{"formula": "CoI2 (CdI2 type (C6), P-3m1, 3 atoms per cell)", "source": "lab-measured", "conventional cell volume": "90.9 Å³, or 30.30 Å³ per atom"}
{"formula": "Cs2PtCl6 (Fm-3m, 36 atoms per cell, 299 K, X-ray powder diffraction)", "source": "lab-measured", "conventional cell volume": "1066 Å³, or 29.61 Å³ per atom"}
{"formula": "Li (Im-3m, 2 atoms per cell)", "source": "lab-measured", "conventional cell volume": "41.42 Å³, or 20.71 Å³ per atom"}
{"formula": "InAs (F-43m, Z = 4)", "source": "lab-measured", "conventional cell volume": "225.1 Å³, or 28.14 Å³ per atom"}
{"formula": "CeB4 (D1e, P4/mbm, Z = 4)", "source": "lab-measured", "conventional cell volume": "212.6 Å³, or 10.63 Å³ per atom"}
{"formula": "NaZn4Sb3 (P63/mmc, Z = 2, 295 K, diffraction)", "source": "lab-measured", "conventional cell volume": "399 Å³, or 24.94 Å³ per atom"}
{"formula": "LaIrSi (cubic LaIrSi type, P213, 12 atoms per cell, X-ray powder diffraction)", "source": "lab-measured", "conventional cell volume": "259.3 Å³, or 21.61 Å³ per atom"}
{"formula": "KNaLaNbO5 (P4/nmm, 18 atoms per cell, diffraction)", "source": "lab-measured", "conventional cell volume": "279.9 Å³, or 15.55 Å³ per atom"}
{"formula": "BaCrO3 (12R, R-3m, hexagonal axes, Z = 12)", "source": "lab-measured", "conventional cell volume": "770.5 Å³, or 12.84 Å³ per atom"}
{"formula": "CuS (covellite, P63/mmc, 12 atoms per cell)", "source": "lab-measured", "conventional cell volume": "204.2 Å³, or 17.01 Å³ per atom"}
{"formula": "LiLuS2 (α-NaFeO2 type, R-3m, hexagonal axes, Z = 3, X-ray diffraction)", "source": "lab-measured", "conventional cell volume": "231.8 Å³, or 19.32 Å³ per atom"}
{"formula": "C6H15O4N (P-3, Z = 2, 300 K, diffraction)", "source": "lab-measured", "conventional cell volume": "397.3 Å³, or 7.64 Å³ per atom"}
{"formula": "MnSb2 (Pnnm, Z = 2, single crystal, 295 K, single-crystal X-ray diffraction)", "source": "lab-measured", "conventional cell volume": "137.9 Å³, or 22.99 Å³ per atom"}
{"formula": "CsSn (P-43n, Z = 32, diffraction)", "source": "lab-measured", "conventional cell volume": "3016 Å³, or 47.12 Å³ per atom"}
{"formula": "Rb2LiGaF6 (R-3m, hexagonal axes, Z = 6, diffraction)", "source": "lab-measured", "conventional cell volume": "850.3 Å³, or 14.17 Å³ per atom"}
{"formula": "C5H11O2NS (C2/c, Z = 8, 105 K, diffraction)", "source": "lab-measured", "conventional cell volume": "1450 Å³, or 9.06 Å³ per atom"}
{"formula": "C2Se3N2 (Pnma, 28 atoms per cell, diffraction)", "source": "lab-measured", "conventional cell volume": "615.7 Å³, or 21.99 Å³ per atom"}
{"formula": "Pr (P63/mmc, 2 atoms per cell, diffraction)", "source": "lab-measured", "conventional cell volume": "69.02 Å³, or 34.51 Å³ per atom"}
{"formula": "FeP4O11 (P-1, Z = 4, 293 K, diffraction)", "source": "lab-measured", "conventional cell volume": "811.2 Å³, or 12.67 Å³ per atom"}
{"formula": "Zr(HPO3)2 (α, P-3, Z = 1, powder diffraction)", "source": "lab-measured", "conventional cell volume": "141.8 Å³, or 12.89 Å³ per atom"}
{"formula": "Ca9Mn4Bi9 (Pbam, Z = 2, 90 K, diffraction)", "source": "lab-measured", "conventional cell volume": "1316 Å³, or 29.90 Å³ per atom"}
{"formula": "Zr5In4Rh2 (Pbam, 22 atoms per cell, diffraction)", "source": "lab-measured", "conventional cell volume": "445.2 Å³, or 20.23 Å³ per atom"}
{"formula": "CO2N2Cl (P21/c, Z = 8, 150 K, diffraction)", "source": "lab-measured", "conventional cell volume": "692 Å³, or 14.42 Å³ per atom"}
{"formula": "Sr3Li2 (P42/mnm, 20 atoms per cell, diffraction)", "source": "lab-measured", "conventional cell volume": "792.6 Å³, or 39.63 Å³ per atom"}